Computed values

* Cs3AsS4 (cesium tetrathioarsenate) (Pnma), V_S, Wyckoff position 4c at (0.21, 0.25, 0.75), growth conditions giving the defect its lowest formation energy: r2SCAN+rVV10 with HSE06 band edges (remark: further charges may be stable; From another starting structure this defect rearranged the whole cell, so a lower form exists, its energies are upper limits, and its levels may be wrong) defect formation energy with EF halfway between the VBM and CBM 0.18 eV
* ordered Ba0.5Sr0.5AuIn (P-3m1): DFT (r2SCAN) average Bader volume of Ba 29.1 Å³, average Bader volume of Sr 19.2 Å³, average Bader volume of Au 34.5 Å³, average Bader volume of In 28.9 Å³
* Fe2RhCu (I4/mmm): DFT (r2SCAN) atomic volume 12.5 Å³ per atom
* Cu6OF11 (P1): r2SCAN shifted to the HSE06 gap calculated excess of the optical onset over the energy gap 0.07 eV, direct optical absorption onset E_onset at 10 μm⁻¹ 1.81 eV, α at 589 nm (direct transitions only) 11 per μm, ideal solar conversion efficiency of a 0.5 micron thick PV cell without phonon-assisted absorption 26.6 %
* HfZr3O8 (P1), O vacancy, site 1a at 0.34 0.36 0.4: r2SCAN with HSE06 band edges (remark: further charges may be stable) unpaired-spin count for q = +2 0.00, unpaired-spin count for q = +1 1, unpaired-spin count for q = 0 0.00, unpaired-spin count for q = -1 1, unpaired-spin count for q = -2 0.00
* ordered Mg0.2Zn0.8S0.8Se0.2 (Imm2): DFT (r2SCAN) directionally averaged hole effective mass (harmonic mean) 0.510 m_0
* BaCaMnTe3 (Cmcm): r2SCAN+rVV10 C44 0.1 GPa, C55 21.6 GPa, C66 29.9 GPa
* TaV2Nb2Si10 (I4/mmm), pressurized to 5 GPa: DFT (r2SCAN) length of lattice vector a 3.180 Å, c-axis lattice parameter 39.89 Å, ρ_calc 6.170 g/cc, mean nearest-neighbour distance 2.551 Å, smallest first-neighbour distance of vanadium 2.526 Å, maximum distance from V to its first-shell neighbors 2.571 Å
* CuMgF6 (R-3): DFT (r2SCAN) K0 41 GPa
* DyIrSi3 (I4mm), ε_[100] = +1%, uniaxial: hybrid DFT (HSE06) magnetic moment per atom 0.99 μB per atom
* ScGe3O6H3 (R3m): DFT-PBEsol atomic volume 13.4 Å³ per atom
* Sc2GeTe4 (Fd-3m): DFT (LDA) calculated direct gap Eg,dir 0.512 eV
* LaMg2Cu9 (P63/mmc): DFT (r2SCAN) average Bader charge of La 1.43 e, average Bader charge of Mg 1.55 e, average Bader charge of Cu -0.50 e
* CsLaP4O12 (P21): DFT (r2SCAN) atomic volume 16.5 Å³ per atom; vs experiment: volume = 16.23 Å³/atom (293 K, diffraction)
* Bi2OS2 (001) on top of BaSrTi2O6 (110) [perovskite (100)]: r2SCAN+rVV10 with HSE06 band edges valence band offset (Bi2OS2 relative to BaSrTi2O6) 1.78 eV
* Li2ZrF6 (lithium hexafluorozirconate) (P-31m), (11-20)-oriented surface, film thickness 10.0 Å: HISS (remark: doubtful: it includes the strain energy of another functional's geometry) surface formation energy 0.73 J/m^2
* ordered Cs0.5Rb0.5TlI4 (I-4): r2SCAN+rVV10 distance between the nearest thallium and iodine atoms 2.81 Å, distance between the nearest rubidium and iodine atoms 3.70 Å, distance between the nearest cesium and iodine atoms 3.78 Å
* InGaSb2 (001) [zincblende (100)] on top of CdSnAs2 (100), lattice match 3: hybrid DFT (HSE06) (remark: not checked against measurements) valence band offset (InGaSb2 relative to CdSnAs2) 0.57 eV, conduction band offset (InGaSb2 relative to CdSnAs2) 0.50 eV
* Pd14AgTe (Amm2): DFT (r2SCAN) calculated energy gap 0.00 eV
* Ca4LuO(BO3)3 (Cm): DFT (r2SCAN) (remark: signs depend on the cell's orientation) lattice-mediated part of the Pockels coefficient r62 -0.61 pm/V, lattice-mediated part of the Pockels coefficient r21 -0.22 pm/V, lattice-mediated part of the Pockels coefficient r33 0.70 pm/V, lattice-mediated part of the Pockels coefficient r11 0.59 pm/V, lattice-mediated part of the Pockels coefficient r42 -0.42 pm/V, lattice-mediated part of the Pockels coefficient r31 0.48 pm/V
* Mg2FePtO6 (R3): r2SCAN+U mean vibrational wavenumber of the Mg sublattice 309 cm^-1, mean vibrational wavenumber of the Fe sublattice 239 cm^-1, mean vibrational wavenumber of the Pt sublattice 200 cm^-1, mean vibrational wavenumber of the O sublattice 442 cm^-1
* HfRuPtZn (F-43m), 99Ru Mössbauer spectrum: DFT (r2SCAN) Ru isomer shift relative to Ru metal -0.52 mm/s, signed quadrupole coupling constant (QCC) of Ru 0.00 mm/s
* ytterbium iron garnet (Yb3Fe5O12): r2SCAN+U magnitude of the Yb spin magnetic moment with spin-orbit coupling 0.82 μB, total ms (with SOC) 2.23 μB per formula unit
* 14H-SiC (P3m1): DFT (r2SCAN) formation enthalpy -0.36 eV/atom; vs experiment: SiC (phase not stated): formation enthalpy = -15 kcal/mol, or -0.325 eV/atom (298 K)
* Ti2Mo4Si5 (C2/c), neutral Ti-on-Si antisite (next to 4 Mo, 2 Si and 4 Ti), 44-atom cell: DFT (r2SCAN) average outward movement of the atoms coordinating the defect site 0.051 Å, maximum host-atom displacement Δr_max 0.071 Å
* BeS (100)/Zn3P2 (001) stack: r2SCAN+rVV10 interfacial work of separation 1.02 J/m^2, minimum interfacial distance 2.04 Å, interface dipole barrier 1.63 eV
* MgTa2O6 (magnesium tantalate) (Pbcn), Co_Mg: r2SCAN with HSE06 band edges (remark: further charges may be stable) ε(0/-) − Ev 4.89 eV, Ec − ε(0/-) 0.87 eV
* LiMn2SbO6 (R3): r2SCAN+U in-plane electron effective mass m*ab 2.5 m_0, effective mass of electrons along the crystallographic c axis 1.8 m_0
* LaPdP (P63/mmc), (11-20) surface, 4.2 Å film: r2SCAN+SOC surface ionization energy 3.67 eV
* HfOI2 (R3m), at 1 GPa: HSE06+D3 calculated direct gap Eg,dir 1.874 eV, median optical transition energy E_med 6.384 eV
* Co3Mn3Ge2Te4 (P-6m2): DFT (r2SCAN) K0 32 GPa
* MnTaS4 (P2/m): r2SCAN+rVV10 C44 6.6 GPa, C55 6.5 GPa, C66 37.8 GPa, C15 1.4 GPa, C25 -0.1 GPa, C35 0.2 GPa